Ni$_{3}$Fe$_{2}$V in P4/mmm (+2.4% biaxial strain parallel to (001), zero out-of-plane strain) was studied in r2SCAN, where its net moment equals 1.2 μB/atom. Within r2SCANh, Zn$_{2}$MgSe$_{3}$ in Cc is found to have a net moment of 0.0 μB/atom. Within r2SCAN, CrFeSb4 in P2/m is found to have a net moment of 0.0 μB/atom. Within PBEsol, RhMn$_{3}$Zr$_{4}$ in P4/mmm is found to have a net moment of 0.2 μB/atom. Sb$_{2}$SiS$_{5}$ in Cc was studied in r2SCAN+rVV10, where its net moment equals 0.0 μB/atom. PbIn$_{5}$Fe$_{6}$ in Immm was studied in SOGGA11, where its net moment equals 1.0 μB/atom. CoLaCa$_{2}$Ba in P4/mmm was studied in r2SCAN, where its net moment equals 0.1 μB/atom. Ba$_{2}$Sb in P2$_{1}$/c was studied in r2SCAN+rVV10, where its net moment equals 0.0 μB/atom. Ti8Si in R32 was studied in r2SCAN, where its net moment equals 0.1 μB/atom. Within r2SCAN, SrPbHf2O6 in R3 is found to have a net moment of 0.0 μB/atom. Within LDA, Cr2TiNbN4 in P2/m (spins parallel) is found to have a net moment of 0.4 μB/atom. Pt$_{2}$VSe$_{4}$Te$_{2}$ in C2/m was studied in HSE06, where its net moment equals 0.2 μB/atom. MgSrBa$_{2}$ in P4/mmm was studied in r2SCAN, where its net moment equals 0.1 μB/atom. 9R-cesium nickel trifluoride was studied in r2SCAN+U, where its net moment equals 0.0 μB/atom. Measurements on CsNiF3 (phase not stated) find a saturation moment per atom of 0.12 μB (4.2 K, not the form ordering near 2.7 K). GdIBr in P6$_{3}$mc was studied in r2SCAN+rVV10, where its net moment equals 0.0 μB/atom. Ti5N6 in P3 was studied in r2SCAN, where its net moment equals 0.0 μB/atom. Within HSE06, Al$_{3}$RbGeSb$_{2}$ in C2/c is found to have a net moment of 0.0 μB/atom. EuPd2Si2 in I4/mmm was studied in r2SCANh (remark: in its own antiferromagnetic order), where its net moment equals 0.0 μB/atom. Within r2SCANh, lithium zinc orthogermanate in Pc is found to have a net moment of 0.0 μB/atom. Within r2SCAN+rVV10, TaKSe$_{3}$ in P6$_{3}$mc is found to have a net moment of 0.0 μB/atom. Within r2SCAN, AlZnON in P3m1 is found to have a net moment of 0.0 μB/atom. Within r2SCAN, TiSrC in P4/nmm (remark: the magnetic order is undecided) is found to have a net moment of 0.0 μB/atom. Within r2SCAN+rVV10, Rb$_{2}$Mn$_{2}$C$_{12}$O$_{12}$·2H$_{2}$O in P2$_{1}$/c is found to have a net moment of 0.0 μB/atom. Within PBEsol, MnBa$_{2}$P$_{2}$O$_{8}$ in C2/m (-1.6% isotropic strain within the (001) plane) is found to have a net moment of 0.4 μB/atom. Within HSE06, Cu2Al2TeSe3 in C2 is found to have a net moment of 0.0 μB/atom. Within r2SCAN, VNb$_{4}$Te$_{4}$ in P2/m is found to have a net moment of 0.0 μB/atom. Pt$_{2}$Rh$_{2}$Ni$_{5}$ in C2/m was studied in r2SCAN, where its net moment equals 0.8 μB/atom. CuSe$_{3}$O$_{9}$ in Cc was studied in r2SCAN+U, where its net moment equals 0.1 μB/atom. Within r2SCAN+rVV10, Pb$_{5}$O$_{4}$ in F$\bar{4}$3m is found to have a net moment of 0.0 μB/atom. MnSb2O6 in C2/m was studied in r2SCAN+U, where its net moment equals 0.0 μB/atom. Experimentally, MnSb2O6 (trigonal chiral layered, P321) has a saturation moment per atom of 0.5444 μB (powder, in a saturating field, 2.4 K, pulsed-field magnetisation). Within r2SCAN+rVV10, Mn3RuGaSb5 in R3m (remark: the magnetic order is undecided) is found to have a net moment of 1.1 μB/atom. Au2CrO2 in P-3m1 (+1% biaxial strain in the (0001) plane, other dimensions held) was studied in WC (remark: doubtful: the k-mesh, or the interpolation on it, may be too coarse), where its net moment equals 0.5 μB/atom.